Calculated properties

Sr-Mg-Ir compound SrMg9Ir2 in I41/amd by r2SCAN → unscreened plasma energy of free electrons 3.02 eV, least unscreened plasma energy over polarisations 2.88 eV, lowest plasmon 10.99 eV, plasmonic quality −ε1/ε2 at 633 nm 0.54, sunlight absorbed by an opaque piece 31 %, daylight through a 10 nm film 26 %
Cs3NbO4 (cesium niobium oxide) in Imm2, (001) biaxial strain, ε = +1.5% by HSE06+BSE → binding energy of the lowest direct exciton 0.816 eV, refractive index at 589 nm with excitons 1.806
fergusonite LuNbO4 in C2/c, Lu interstitial (Lu(i)) by r²SCAN with HSE06 band edges → unpaired electrons (charge +3) 0.00, unpaired electrons (charge +2) 1, unpaired electrons (charge +1) 0.00, unpaired electrons (charge 0) 1, unpaired electrons (charge -1) 0.00, unpaired electrons (charge -2) 1
CaCoC (calcium cobalt carbide) in P21/c by r2SCAN (remark: metallic, and in good metals electrons carry most of the heat) → bulk over shear modulus 2.40, longitudinal sound speed 6.27 km/s, transverse sound speed 3.24 km/s, mean sound speed 3.63 km/s, Debye temperature 445 K, minimum lattice thermal conductivity 1.2 W/(m K)
CaAl2O4 (calcium aluminum oxide) in P21/m by PBE0 → volume 10 Å³/atom; vs experiment: CaAl2O4 (P21/c): volume 12.73 Å³/atom (diffraction)
K3Pu3SbSe8 in R-3m by r²SCAN+rVV10 → sizes of spin moments (with spin-orbit coupling, Pu) 4.43 μB, net spin moment (with spin-orbit coupling) 13.56 μB per formula unit
BiMg2MnO6 (bismuth magnesium manganese oxide) in R3 by r²SCAN+U → mean phonon frequency 358 cm-1, Debye temperature of the mean phonon frequency 686 K, widest phonon gap 40 cm-1, zero point energy 66.5 meV/atom, isochoric specific heat at 298 K 0.470 J/(g K)
TlBSe3 in Cc by r²SCAN shifted to the HSE06 gap → refractive index at 589 nm (at 13° from a) 2.83, refractive index at 589 nm (along b) 2.97, refractive index at 589 nm (at 14° from c) 3.26
KH2PO2 in C2/c by HSE06 → calculated least direct gap 6.80 eV
Ni-Cu compound Ni2Cu in Immm by r2SCAN → site moments (Ni) 0.67 μB
Be4H7Cl in Pmn21 by r2SCAN → electron density of states mass 1.1 m_e, effective density of conduction states at 300 K 2.9e+19 per cm³, distance to the next conduction band 0.00 eV, hole mass 4.2 m_e, hole density of states mass 9.8 m_e, effective density of valence states at 300 K 7.7e+20 per cm³
PdRhSe4 (palladium rhodium selenide) in P2/m by r2SCAN → phonon energy below which half of the resistivity at 77 K lies 12 meV
Y2MgS4 (yttrium magnesium sulfide) in I-4m2 by r²SCAN+rVV10 → net magnetic moment 0.0 μB/atom
TaNbAs2 in Imm2, +2.4% biaxial strain in the (001) plane by HSE06 → volume 18 Å³/atom
Ca2Ag2F7 in C2/m by r2SCAN → electron density of states mass 9.7 m_e, effective density of conduction states at 300 K 7.6e+20 per cm³, distance to the next conduction band of its spin 2.87 eV, distance to the conduction bottom of the other spin 2.68 eV, hole mass 11 m_e, hole density of states mass 6.9 m_e
CrSi (chromium silicide) in P4/nmm, (1 0 0) face, film thickness 10.5 Å by PBEsol → density of states within about 0.2 eV of the Fermi level 0.656 states/eV per atom, spin polarisation near the Fermi level 4.72 %, largest spin moment on one atom 1.825 μB
Ca-Sc-Sn compound Ca4ScSn3 in I4/mcm by r2SCAN → mean Bader charge (Ca) 1.34 e, mean Bader charge (Sc) 1.38 e, mean Bader charge (Sn) -2.24 e
Ca2In2Ga in C2/m by r2SCAN → reflectance (450 nm) 59 %, reflectance (550 nm) 59 %, reflectance (633 nm) 56 %, reflectance (650 nm) 56 %
MgCd2Hg2Te5 in R3m, +2% biaxial strain in the (0001) plane, other dimensions held by r2SCAN → lowest optical phonon at the zone centre (negative if imaginary) 17.19 cm⁻¹
AgCu3F7 in P-1 by r2SCAN → rms displacement along one axis at 0 K (Ag) 0.048 Å, rms displacement along one axis at 0 K (Cu) 0.048 Å, rms displacement along one axis at 0 K (F) 0.066 Å
BaPtV2O8 in P-3 by r2SCAN → isochoric specific heat at 298 K 0.388 J/(g K)
BaNiC2 (barium nickel carbide) in Amm2 by r2SCAN → electron Frohlich coupling 0.879, electron polaron binding 22 meV, electron polaron mass 1.3 m_e, hole Frohlich coupling 1.21, hole polaron binding 30 meV, hole polaron mass 2.2 m_e
LiHgInF6 (lithium mercury indium fluoride) in P42nm by HSE06 → calculated least direct gap 4.82 eV, calculated band gap with spin-orbit coupling 4.24 eV, calculated least direct gap with spin-orbit coupling 4.64 eV
CaMgZn2O4 in Cmmm by r2SCAN → formation energy -2.3 eV/atom
Rh-In-Sn compound RhInSn in Ima2 by BEEF-vdW → volume 21 Å³/atom
V-Mo compound V2Mo5 in C2/m by r2SCAN → mean Bader basin volume (V) 10.8 Å³, mean Bader basin volume (Mo) 16.5 Å³
Ca6N3I2Cl in P-3m1 by DD-RSH-CAM with spin-orbit coupling → calculated band gap 3.8 eV
Rb3Li2UBr9 in P-3m1 by r²SCAN+U → electron mass (in the ab plane) 5.8 m_e, electron mass (along c) 17 m_e
BaAg4Ge2 in Cmmm by r2SCAN → colour CIELAB (L*) 77, colour CIELAB (a*) -1, colour CIELAB (b*) 4, colour CIELAB (C*) 4
Sm-Pd-Al compound SmPdAl in Pnma by r2SCAN → mean ε2 of the transitions between bands from 800 to 2500 nm 39.0, mean absorption of a small sphere in water from 700 to 1350 nm 4.5 μm² per μm³, mean absorption of a small sphere in water from 400 to 700 nm 19.7 μm² per μm³
CaY2O4 (calcium yttrium oxide) in Cmcm, Y-on-Ca antisite (Y(Ca)) by DD-RSH-CAM (remark: further charges may be stable) → transition level above valence band (+1/0) 6.16 eV, transition level below conduction band (+1/0) 0.02 eV
Rb2CdNiCl6 (rubidium cadmium nickel chloride) in R-3m by r²SCAN+U+rVV10 → field gradient Vzz (Cd) -1.22 ×10²¹ V/m², field gradient's asymmetry (Cd) 0.05